r²SCAN predicts that LiTlBr4 (P21/c) has an electronic permittivity by r2SCAN of 3.97.
r²SCAN gives ThCd3P2Se2 (R3m, No. 160) an electronic permittivity by r2SCAN of 8.69.
r²SCAN gives Ba6La2Ga4O15 (Cc) an electronic permittivity by r2SCAN of 3.95.
r²SCAN predicts that tetragonal CsN3 has an electronic permittivity by r2SCAN of 2.54.
r²SCAN predicts that AgAsO4 (C2/c) has an electronic permittivity by r2SCAN of 4.97.
r²SCAN predicts that SiO2 (I-42d, No. 122) has an electronic permittivity by r2SCAN of 2.15. In the lab, SiO2 (α-quartz, P3121) shows an electronic permittivity of 2.4.
r²SCAN predicts that Zn5Te4Se (I-4) has an electronic permittivity by r2SCAN of 7.58.
r²SCAN gives Ga2SbP (I-42d) an electronic permittivity by r2SCAN of 12.23.
r²SCAN predicts that Mg2CdTe3 (Cc, No. 9) has an electronic permittivity by r2SCAN of 5.64.
r²SCAN predicts that alpha-GeS has an electronic permittivity by r2SCAN of 10.31. Experimentally, it has an electronic permittivity of 14.8 (along c).